Computed values

At the r2SCAN+U level, KWF6 (Immm) shows a density of 2.99 g/cm3 and a formation energy ΔE$_{cp}$ relative to the most competing phases of 19 meV/atom. According to DFT-PBE, MgCu2-type Al$_2$La has a mean atomic volume of 22.6 A^3/atom. At the r2SCAN+U level, MnSn$_2$O$_6$ (No. 136) shows an E$_{form}$ of -1.89 eV per atom. At the DFT-PBEsol level, a two-dimensional structure of NbSe$_2$ (uniaxial strain of +0.5% in the sheet plane, transverse to the shortest primitive vector) shows a work function φ of 5.60 eV. According to DFT-PBEsol, SrAu$_2$Si$_2$ (No. 139) has a mean atomic volume of 19.4 A^3/atom. Measurements on it find a volume of 19.36 Å³/atom (diffraction). According to DFT-r2SCAN, Nb$_2$CBi$_2$ (No. 164) has an E$_{form}$ of -0.32 eV per atom. According to DFT-r2SCAN, KMnO4 (No. 88) has a density of 2.77 g/cm3 and a cohesive energy of 4.13 eV per atom. As measured, KMnO4 (Pnma) has a cohesive energy of 2203.8 kJ/mol (298 K). As measured, KMnO4 (orthorhombic, Pnma) has a density of 2703 kg/m³ (298 K). According to PBE electron-phonon scattering with PBE bands corrected to HSE06, in an energy-diffusion equation, 2e15 cm-3 doped 3C-GaN of thickness 40 µm has an electron drift velocity at breakdown of 1.19 10⁷ cm/s.